Calculations on YOBr (yttrium oxybromide) in No. 59 with an estimate of Ce³⁺'s light (PBEsol ΔSCF and a learned potential's force constants) yield a Ce(III) luminescence Stokes shift (est.) of 0.20 eV and an estimated FWHM of each of the two Ce³⁺ emission bands at 300 K of 179 meV.
With an estimate of Ce³⁺'s light (PBEsol ΔSCF and a learned potential's force constants), we obtain for YSF (yttrium sulfide fluoride) in No. 186 a Ce(III) luminescence Stokes shift (est.) of 0.35 eV and an estimated FWHM of each of the two Ce³⁺ emission bands at 300 K of 233 meV.